{"formula": "gallium phosphide (GaP)", "case": "S replacing P next to a Ga vacancy defect", "xc": "hybrid DFT (HSE06)", "remark": "at or just beyond a band edge in HSE06", "transition level above valence band (+1/0) [eV]": -0.04, "transition level below conduction band (+1/0) [eV]": 2.28}
{"formula": "titanium tantalum niobium carbide (TiTa₂NbC₄)", "sg": "P2/m", "xc": "DFT (r2SCAN)", "permittivity at 633 nm (ε1)": -2.0, "permittivity at 633 nm (ε2)": 8.9}
{"formula": "calcium manganese nickel oxide (Ca₃MnNiO₆)", "sg": "R3̄c", "observed": "ordered moment = 2.2 μB (for Mn, neutron powder diffraction)", "xc": "PBEsol+U", "remark": "not the ground state", "largest spin moment on one atom [μB]": 2.833}
{"formula": "CsYSiO4", "sg": "P21/m", "xc": "DFT (r2SCAN)", "electron density of states mass [m_e]": 0.52, "effective density of conduction states at 300 K [per cm³]": 9.4e+18, "distance to the next conduction band [eV]": 0.76, "hole mass [m_e]": 4.5, "hole density of states mass [m_e]": 7.3, "effective density of valence states at 300 K [per cm³]": 5e+20}
{"formula": "cesium sodium uranium selenide (Cs₃NaU₃Se₈)", "sg": "R3̄m", "xc": "r2SCAN+rVV10", "mean Bader basin volume (Cs) [Å³]": 38.9, "mean Bader basin volume (Na) [Å³]": 9.6, "mean Bader basin volume (U) [Å³]": 21.1, "mean Bader basin volume (Se) [Å³]": 38.7}
{"formula": "strontium iron tungsten oxide (Sr₂FeWO₆)", "sg": "P1̄", "xc": "r2SCAN+U shifted to the HSE06 gap", "refractive index at 589 nm (at 35° from b)": 2.42, "refractive index at 589 nm (at 19° from a)": 2.46, "refractive index at 589 nm (at 47° from c)": 2.64}
{"formula": "Li4CdGe2S7", "sg": "Cc", "xc": "DFT (r2SCAN)", "band centre from the valence band top (filled shells, S 3p) [eV]": -1.64}
{"formula": "Au₂InBS₄", "sg": "I4̄", "xc": "optPBE-vdW", "volume [Å³/atom]": 20.6}